Calculated properties

According to r2SCAN+rVV10, Mn3Sb4(N2H4)2(OH)2S8 [P-1] has a vibrational free energy (50 K) of 139 meV/atom, a vibrational free energy (100 K) of 137 meV/atom, a vibrational free energy (200 K) of 125 meV/atom, a vibrational free energy (298 K) of 106 meV/atom, a vibrational free energy (600 K) of 18 meV/atom and a vibrational free energy (1000 K) of -145 meV/atom.
At the r2SCAN+U shifted to the HSE06 gap level, VO2 [P-1] shows a refractive index at long wavelengths of 2.45, an electronic permittivity of 6.01, a refractive index at 589 nm of 2.75, a birefringence at long wavelengths of 0.392, a birefringence at 589 nm of 0.600 and an onset of direct absorption at 1 per μm of 2.35 eV. Experimentally, VO2 (P21/c) has a refractive index of 2.76 (at 3400 nm) and an electronic permittivity of 12 (295 K, infrared micro-transmission).
At the DFT-HSE06 level, Lu3BiS6 [P2_1/m] shows a theoretical least direct gap of 2.27 eV.
At the DFT-r2SCAN level, AcScPuO6 [P-31c] shows a formation energy of -3.31 eV/atom.
According to DFT-PBEsol, InSb2S [P-1] has a lowest optical phonon at the zone centre (negative if imaginary) of 40.28 cm⁻¹.
According to r2SCAN+U, TlUWO6 [Imma] has a magnetic moment of 0.00 μB/atom.
According to r2SCAN+rVV10 shifted to the HSE06 gap, La2TeS2 [P-3m1] has an onset of direct absorption at 1 per μm of 3.24 eV, a theoretical onset above band gap of 0.63 eV, an onset of direct absorption at 10 per μm of 3.52 eV, a direct absorption at 589 nm of 0.00 per μm and an efficiency of an ideal solar cell 0.5 μm thick by direct absorption of 2.1 %.
At the r2SCAN with HSE06 band edges level, a magnesium dopant on a copper site in Cu2GeS3 [Imm2] (in the growth that favours it most) (remark: further charges may be stable) shows a formation energy with Fermi level at valence band top (charge +1) of 0.39 eV.
According to DFT-r2SCAN, Hg 4f core electrons in stannite-type Cu2HgSnTe4 (reference: mercury, in space group 166) has a binding energy from the Fermi level of 100.46 eV, a binding energy shift of 0.56 eV, an initial state part of the shift of 0.08 eV and a screening part of the shift of 0.48 eV.
According to DFT-r2SCAN, NdPd2Ge [Pnma] has an elastic constant (C11) of 155 GPa, an elastic constant (C12) of 96.2 GPa, an elastic constant (C13) of 94.9 GPa, an elastic constant (C22) of 194 GPa, an elastic constant (C23) of 87.5 GPa and an elastic constant (C33) of 155 GPa.
At the DFT-r2SCAN level, CaZnO2 [Pna2_1] (remark: signs depend on the cell's orientation) shows an electrons' part of the Pockels coefficient (r33) of 1.30 pm/V, an electrons' part of the Pockels coefficient (r13) of 0.19 pm/V, an electrons' part of the Pockels coefficient (r23) of 0.10 pm/V, an electrons' part of the Pockels coefficient (r51) of 0.20 pm/V and an electrons' part of the Pockels coefficient (r42) of 0.10 pm/V.
According to r2SCAN, against HSE06's band edges, an antimony dopant on a tungsten site in Sr7W4O19 [C2/m] has a defect's acceptor level, above the valence-band top of 1.23 eV and a defect's deepest level, from the nearer band edge of 1.23 eV.
According to r2SCAN+U, NaMn2FeO6 [C2/m] has a theoretical least direct gap of 2.71 eV.
According to r2SCAN+U, KCuNiF6 [Imma] has a site moments (Cu) of 1.18 μB and a site moments (Ni) of -1.64 μB.
At the r2SCAN+U level, NiMnF6 [R-3] (at 300 K) shows a lattice thermal conductivity (a) of 8.3 W/(m K), a lattice thermal conductivity (b) of 8.3 W/(m K) and a lattice thermal conductivity (c) of 12 W/(m K).
According to DFT-r2SCAN, MgTiIn [Pmmn] has a states at the Fermi level of 0.41 per eV per atom.
According to DFT-r2SCAN, LiLa2VO6 [P-1] (at 600 K) has a frequency below which heat is carried (50%) of 63 cm-1 and a frequency below which heat is carried (90%) of 372 cm-1.
At the DFT-HSE06 level, YbOSe [P4/nmm] shows a theoretical band gap of 0.00 eV.
At the PET-OMat, harmonic, on a structure that the potential relaxed and DFT didn't level, SnRu2Se4 [P1] shows a lowest optical phonon at Γ (negative if imaginary) by a learned potential of -15 cm⁻¹, a highest phonon at Γ without the LO shift by a learned potential of 273 cm⁻¹, a lowest phonon among the waves that double the cell (negative if imaginary) by a learned potential of -27 cm⁻¹, a most imaginary phonon (negative, or 0 if there is none) by a learned potential of -27 cm⁻¹ and a top of the phonon spectrum by a learned potential of 275 cm⁻¹.
At the r2SCAN+rVV10 level, TlHg5Br11 [C2/m] shows a nearest neighbours (Hg–Br) of 2.46 Å and a nearest neighbours (Tl–Br) of 3.36 Å.
According to r2SCAN+rVV10, α-nitrogen (N) has an energy above hull of 0.0 meV/atom, a cohesive energy of 4.84 eV/atom and a density of 1.13 g/cm³. In experiments on it, the cohesive energy is 4.92 eV per atom (cubic) and the density is 1.026 g/cm³ (solid, solid at low temperature).
At the DFT-r2SCAN level, LaPt4Bi [F-43m] shows a theoretical band gap of 0.00 eV.
According to DFT-HSE06, YAuOSe [P4/nmm] has a theoretical least direct gap of 1.30 eV, a theoretical band gap with spin-orbit coupling of 1.22 eV and a theoretical least direct gap with spin-orbit coupling of 1.22 eV.
According to DFT-r2SCAN, Mg2ZnN2 [C2/m] has a shear modulus of 45.5 GPa, a Young's modulus of 119 GPa, a Poisson ratio of 0.30, a density of 3.56 g/cm³, a hydrostatic bulk modulus of 93.6 GPa and a universal anisotropy index of 1.3.